* Sr₂Ca₂Zn₂BiAs₃ [No. 8]: HSE06 calculated band gap 0.97 eV
* SrZnOS [No. 186]: HSE06 calculated band gap 3.82 eV
* La5BiAs4 [I4/mmm]: HSE06 calculated band gap 0.00 eV
* Na₂Co₂WO₆ [No. 160]: r2SCAN+U calculated band gap 2.68 eV
* BaNaN [No. 107]: revM11 calculated band gap 5.61 eV
* Cu2As2O7 [C2/m]: r2SCAN calculated band gap 1.47 eV
* Sr₃Sb₂ [No. 62]: r2SCAN+rVV10 calculated band gap 1.10 eV
* YCuNiGe2 [I-4m2]: WC calculated band gap 0.00 eV
* cubic perovskite SrFeO3 [Pm-3m], +3% biaxial strain in the (110) plane: SOGGA calculated band gap 0.00 eV [lab value: SrFeO3 (Pm-3m): band gap = 0.0 eV (film, ellipsometry)]
* NaYSeTe [I212121], +0.8% biaxial strain in the (001) plane: LDA calculated band gap 2.04 eV
* Hg4Zn4Se7Te [P3m1]: ωB97X calculated band gap 3.70 eV
* ScAuAl [No. 189], at the lattice parameters of ScAuIn: HSE12s calculated band gap 0.00 eV